Calculated properties

Within r²SCAN, γ-magnesium hydride (Pbcn) is found to have a band-gap shift per unit pressure of 22.1 meV/GPa, a calculated change in band gap per unit volumetric strain of -1.13 eV, a calculated aV (lowest direct gap) of -0.17 eV and a B of 50.9 GPa. Measurements on it find a bulk modulus of 44 GPa (295 K). Within r2SCAN+rVV10, BaSn2S5 (Pccn) is found to have a band-gap shift per unit pressure of 7.5 meV/GPa, a calculated change in band gap per unit volumetric strain of -0.28 eV, a calculated aV (lowest direct gap) of -0.43 eV and a B of 37.6 GPa. PtSnO4 (Cmmm) was studied in r²SCAN, where its band-gap shift per unit pressure equals 31.5 meV/GPa, its calculated change in band gap per unit volumetric strain equals -7.16 eV, its calculated aV (lowest direct gap) equals -7.16 eV and its B equals 227 GPa. Sr3SeS2 (P-3m1) was studied in r2SCAN+rVV10, where its band-gap shift per unit pressure equals -41.7 meV/GPa, its calculated change in band gap per unit volumetric strain equals 2.16 eV, its calculated aV (lowest direct gap) equals 1.86 eV and its B equals 51.7 GPa. Within r²SCAN, Ag3PdF7 (Cm) is found to have a band-gap shift per unit pressure of -17.6 meV/GPa, a calculated change in band gap per unit volumetric strain of 0.89 eV, a calculated aV (lowest direct gap) of 0.65 eV and a B of 50.7 GPa. Ba3PN (Pmc21) was studied in r2SCAN+rVV10, where its band-gap shift per unit pressure equals -172 meV/GPa, its calculated change in band gap per unit volumetric strain equals 4.57 eV and its B equals 26.6 GPa. Sr4Zr3TiO12 (P-1) was studied in r²SCAN, where its band-gap shift per unit pressure equals 22.0 meV/GPa, its calculated change in band gap per unit volumetric strain equals -3.62 eV and its B equals 165 GPa. Within r2SCAN+U+rVV10, CaCo2Mn4O12 (P1) is found to have a band-gap shift per unit pressure of -17.2 meV/GPa, a calculated change in band gap per unit volumetric strain of 1.21 eV, a calculated aV (lowest direct gap) of 1.19 eV, a volume dependence of the magnetic moment, ∂ln m/∂ln V of 0.22 and a B of 70.0 GPa. AgCd2InS4 (Cm) was studied in r2SCAN+rVV10, where its band-gap shift per unit pressure equals 31.3 meV/GPa, its calculated change in band gap per unit volumetric strain equals -1.84 eV, its calculated aV (lowest direct gap) equals -1.84 eV and its B equals 58.8 GPa. Within r²SCAN, ErCuS2 (Pnma) (remark: 4f levels left out) is found to have a band-gap shift per unit pressure of -17.3 meV/GPa, a calculated change in band gap per unit volumetric strain of 1.39 eV, a calculated aV (lowest direct gap) of 0.58 eV and a B of 80.3 GPa. Within r2SCAN+rVV10, N2TeSe2 (C2/m) is found to have a band-gap shift per unit pressure of 55.1 meV/GPa, a calculated change in band gap per unit volumetric strain of -0.50 eV, a calculated aV (lowest direct gap) of 0.22 eV and a B of 9.0 GPa. AlTaO4 (aluminium tantalate) (Pbcn) was studied in r²SCAN, where its band-gap shift per unit pressure equals 12.8 meV/GPa, its calculated change in band gap per unit volumetric strain equals -3.36 eV, its calculated aV (lowest direct gap) equals -2.96 eV and its B equals 263 GPa.